1. orthorhombic ordered CdSe0.5Te0.5 in Pmmn: SevenNet-l3i5 (machine-learned potential) average volume per atom 26 A^3/atom
2. orthorhombic Cs2Te2 in Pbam: r²SCAN theoretical direct band gap 1.40 eV
3. monoclinic CuInS3Sr in P21/m, holmium dopant on a strontium site, in the growth that favours it most: r²SCAN with HSE06 band edges (remark: further charges may be stable) defect formation energy at the valence band maximum (q = +1) 0.29 eV, defect formation energy at the valence band maximum (q = -1) 3.43 eV, defect formation energy at the valence band maximum (q = -3) 6.77 eV
4. rhombohedral Bi2PbS4 in R-3m: r²SCAN+rVV10 lattice parameter a 4.061 Å, lattice parameter c 38.44 Å
5. orthorhombic Cl5Cs2IrO in Cmcm, (001)-oriented surface, 8.6 Å film: r²SCAN surface energy 0.1 J/m^2
6. orthorhombic Sc6SnZn5 in Cmmm: r²SCAN main component Vzz of the EFG tensor at Sn -1.77 ×10²¹ V/m², tin electric field gradient (EFG) asymmetry parameter 0.09
7. monoclinic Ba2EuNbO6 in C2/c: r²SCAN magnetic moment on the europium atom 5.92 μ_B
8. orthorhombic Cd2MgO3 in Cmc21: MACE-MPA-0 (machine-learned potential) E_f -1.7 eV atom⁻¹
9. monoclinic NpO6Pb2Pt in C2/m: r²SCAN electron density-of-states effective mass 4.8 m_e, conduction band effective density of states Nc at 300 K 2.6e+20 cm^-3, ΔE to next CB (same spin) 0.22 eV, mh* 2.2 m_e, density-of-states mass md* for holes 3.5 m_e, VB effective density of states at 300 K 1.6e+20 cm^-3
10. Sr4Au5Ge2 in P2/m: r²SCAN unscreened intraband plasma energy 3.33 eV, lowest of the three principal unscreened plasma energies 2.52 eV, lowest plasmon energy 9.65 eV, plasmonic quality factor −ε1/ε2 at 633 nm 0.79, solar absorptivity of the opaque material 44 %, visible transmittance T_vis at a film thickness of 10 nm 46 %
11. monoclinic Al2InPSb2 in Cm: PBEsol average volume per atom 28 A^3/atom
12. orthorhombic CoCu2 in Cmcm: r²SCAN (remark: metallic, and in good metals electrons carry most of the heat) K/G 2.88, longitudinal wave velocity 5.17 km/s, shear wave velocity 2.52 km/s, mean sound velocity vm 2.83 km/s, ΘD 375 K, lower limit of lattice thermal conductivity 1.1 W/(m K)
13. Rb2Pb2USe6 in C2/m: r²SCAN+rVV10 energy spacing of the two uppermost valence bands 0.34 eV
14. Ba2CaLa in P4mm: r²SCAN bulk elastic modulus 12 GPa
15. MgSi(BO3)2 in R-3: r²SCAN shifted to the HSE06 gap refractive index in the long-wavelength limit 1.70, ion-clamped dielectric constant 2.88, refractive index n (λ = 589 nm) 1.71, static electronic birefringence 0.073, birefringence Δn at 589 nm 0.076, Abbe number 90
16. RhGe on Ge(001): r²SCAN interface energy 1.06 J/m^2
17. tetragonal Ge2MnNa2Se6 in I4/mcm: r²SCAN+D4 E_f -0.8 eV atom⁻¹
18. orthorhombic SnSr2 in Pnma, temperature: 600: r²SCAN κL along c at 600 K (r2SCAN-BTE) 0.60 W/(m K)
19. GaP in F-43m, B migration by the interstitial mechanism, zinc-blende, charge -1: r²SCAN three-dimensional migration energy 0.90 eV
20. tetragonal B2Mg2NiRh5 in P4/mbm, dilute limit of Si doping: r²SCAN (remark: it replaces Ni) dissolution energy at saturation -0.48 eV, solute misfit volume -0.1 Å³ per solute atom
21. BiFeO3 in R3m, O 1s core level, reference: IrO2, in space group 136: r²SCAN binding energy relative to the valence band maximum 528.31 eV, ΔBE -1.69 eV, core-level shift in the initial-state approximation -2.38 eV, screening correction to the initial-state core-level shift 0.69 eV
22. C12H12HoNaO12 in C2221, (110) surface, ending in 2 H (out of H2O) over O (out of H2O) and H, from the bulk band edges: HSE06 (remark: 4f levels left out) surface ionization potential (IP) 7.0 eV
23. orthorhombic In2S2Se in Fddd, tin dopant on an indium site: the study of a defect (r²SCAN, against HSE06's band edges) energy of formation of the defect with the Fermi energy at the gap centre, in the growth limit that favours it -0.11 eV
24. trigonal CeCl9Cs3Li2 in P-3m1: r²SCAN+rVV10 average volume per atom 28 A^3/atom
25. tetragonal As2Hf3Ni4Sb2 in I-42m: r²SCAN main component Vzz of the EFG tensor at Ni -2.53 ×10²¹ V/m², nickel electric field gradient (EFG) asymmetry parameter 0.35, magnitude of e²qQ/h at the Ni site 9.89 MHz, highest nuclear quadrupole resonance frequency of nickel 5.05 MHz, main component Vzz of the EFG tensor at Sb -9.80 ×10²¹ V/m², antimony electric field gradient (EFG) asymmetry parameter 0.55
26. rhombohedral CsF4H3 in R-3c: HSE06 theoretical direct band gap 9.52 eV, theoretical band gap in the presence of spin-orbit coupling 9.51 eV
27. amorphous Al56Si30La14 oxide: r²SCAN+rVV10 (remark: a learned potential made the glass; this method failed its lab check; its conductivities tend to be low) thermal conductivity (Allen-Feldman, 300 K) 0.974 W/(m K), thermal diffusivity α at 300 K 0.447 mm²/s
28. Heusler Ni2MnSn in Fm-3m, (100) surface, ending in MnSn over 2 Ni: r²SCAN vacuum work function 4.2 eV
29. L-LiO8Ta3, at 600 K: r²SCAN phonon thermal conductivity along the a axis 1.9 W/(m K), κL along b 2.3 W/(m K), κL along c 1.9 W/(m K)
30. tundrite C2Ce2Na2O12SiTi: r²SCAN+U average volume per atom 12 A^3/atom; vs measured: volume = 12.24 Å³/atom (diffraction)
31. rhombohedral C3Ti2V2 in R-3m: r²SCAN bulk elastic modulus 241 GPa
32. tetragonal Si8W in I4/mmm, on the lattice of WAl8: r²SCAN+SOC density of states within about 0.2 eV of the Fermi energy 0.388 states/eV per atom